Calculated properties

Sn2SiSe6 in C2/c; r2SCAN+rVV10; density: 4.64 g/cm³; energy above competing phases: 81 meV/atom; cohesive energy: 3.49 eV/atom
Ca3Ag2Ga2 in Pbcm; DFT (r2SCAN); electrons per atom (filled shells, Ag 4d): 9.8; band centre from the Fermi level (filled shells, Ag 4d): -5.32 eV; electrons per atom (filled shells, Ga 4s): 1.6; band centre from the Fermi level (filled shells, Ga 4s): -6.15 eV; electrons per atom (filled shells, Ga 4p): 3.3; band centre from the Fermi level (filled shells, Ga 4p): -1.66 eV
C4H8Cl4O2Re in C2/c; r2SCAN+rVV10; mean Bader charge (Re): 2.38 e; mean Bader charge (H): 0.05 e; mean Bader charge (C): 0.20 e; mean Bader charge (O): -0.89 e; mean Bader charge (Cl): -0.45 e
Cu2Ga2Te3S in C2, (20-1)-oriented surface, Cu termination above S, from the bulk band edges; hybrid DFT (HSE06); surface ionization energy: 5.36 eV
rock-salt YSb in Fm-3m; PBEsol + spin-orbit coupling; highest phonon energy: 23 meV
Zr6WPt in I4/mmm, at 1.5 GPa; r2SCAN+SOC; density of states within about 0.2 eV of the Fermi level: 1.011 states/eV per atom
TiRh2Al3 in P4/mmm, ε_biax = +1.5% in the (001) plane; DFT (PBEsol); lowest optical phonon at the zone centre (negative if imaginary): 113.7 cm⁻¹
NaCl-type TmBi; r2SCAN+rVV10 (remark: 4f levels left out); theoretical band gap with spin-orbit coupling: 0.00 eV
Cu2AgAu4 in Pbam; DFT (r2SCAN); unscreened plasma energy of free electrons: 7.05 eV; least unscreened plasma energy over polarisations: 6.38 eV; plasmonic quality −ε1/ε2 at 633 nm: 1.1; sunlight absorbed by an opaque piece: 26 %; daylight through a 10 nm film: 39 %; width of hyperbolic range: 0.00 eV
BaCuRu5O11 in P63mc; DFT (r2SCAN); energy above hull: 19 meV/atom; cohesive energy: 5.16 eV/atom; density: 7.10 g/cm³
GeS in R3m; hybrid DFT (HSE06); theoretical least direct gap: 0.74 eV; theoretical band gap with spin-orbit coupling: 0.59 eV [expt.: GeS (Pnma): smallest direct gap = 1.6 eV (single crystal, room-temperature absorption); GeS (orthorhombic distorted rocksalt, Pnma): band gap = 1.7 eV]
BaCaMg2Sn2 in P-3m1; DFT (r2SCAN); permittivity at 633 nm (ε1): 10; permittivity at 633 nm (ε2): 22
Sc4SnAsTe2 in P2/m; DFT (r2SCAN); mean interband ε2 from 800 to 2500 nm: 9.8
Fe2GeO5 in Pbam, (112)-oriented surface; DFT (r2SCAN) (remark: may be polar); surface energy: 1.14 J/m²
Mg4IrCuSn2 in P-6m2; DFT (PBEsol); bulk modulus: 81 GPa
BaGa2H6 in R3m; r2SCAN+D3(BJ) (remark: doubtful); mean electron mass: 1.43 electron masses
YNiCu2 in R3m; DFT (r2SCAN); field gradient Vzz (Y): -6.23 ×10²¹ V/m²; field gradient's asymmetry (Y): 0.00; field gradient Vzz (Ni): 3.87 ×10²¹ V/m²; field gradient's asymmetry (Ni): 0.00; quadrupole coupling size (Ni): 15.1 MHz; highest NQR line (Ni): 7.57 MHz
Y2Cu in Pnma; DFT (r2SCAN); volume: 24.8 Å³ per atom
Rb4CdCo3F12 in P1; DFT (r2SCAN); largest spin moment on one atom: 2.760 μB
Au4GeP10 in R3m; DFT (r2SCAN); states at the Fermi level: 0.098 per eV per atom
Co5Ni in Cm; DFT (r2SCAN); elastic constant (C11): 382 GPa; elastic constant (C12): 141 GPa; elastic constant (C13): 141 GPa; elastic constant (C22): 378 GPa; elastic constant (C23): 179 GPa; elastic constant (C33): 344 GPa
Hg4Se3S in Cc; r2SCAN+D3(BJ); median energy of the optical transitions: 4.205 eV; energy relative to the Pm order: -0.393 meV/atom
PrCoSi in P4/nmm; r2SCAN+rVV10 (remark: 4f levels left out); theoretical band gap: 0.00 eV
Rb2PtI2Cl4 in I4/mmm; r2SCAN+rVV10; hole mass (in the ab plane): 1.8 m_e; hole mass (along c): 0.81 m_e
LiPtSe in F-43m; r2SCAN+rVV10; bulk modulus: 93 GPa
chalcopyrite MgSiP2, +1% [110] uniaxial strain; DFT (r2SCAN); lattice constant a: 5.752 Å; lattice constant c: 10.11 Å; density: 2.270 g/cm³; mean distance to the nearest neighbour: 2.326 Å; shortest distance from Mg to its first shell of neighbours: 2.548 Å; longest distance from Mg to its first shell of neighbours: 2.555 Å [expt.: unstrained MgSiP2 (I-42d): a = 5.72, c = 10.11 Å; unstrained MgSiP2 (chalcopyrite, I-42d): density = 2.296 g/cm³ (X-ray)]
TaIrRhIn in I-4m2; DFT (r2SCAN); resistivity from phonons at 300 K (in the basal plane): 103.4 μΩ cm; resistivity from phonons at 300 K (along c): 17.16 μΩ cm; electron-phonon coupling constant λ: 0.209; electrons' mean free path at 300 K: 12.69 nm
Ca2InGaN2 in P4mm, under 3 GPa pressure; DFT (LDA); volume: 15.6 Å³ per atom
FeO2 in C2/m; DFT (r2SCAN) (remark: the magnetic order is undecided); net moment: 0.00 μB per atom
Mg3NiPd2 in P4/mmm; DFT (r2SCAN); states at the Fermi level: 0.36 per eV per atom
CsLiTcBr6 in P312; r2SCAN+rVV10; volume: 35.2 Å³ per atom
AgRhSe4 in P2/m; DFT (r2SCAN); interband ε2 (3 eV): 12; interband ε2 (5 eV): 3.8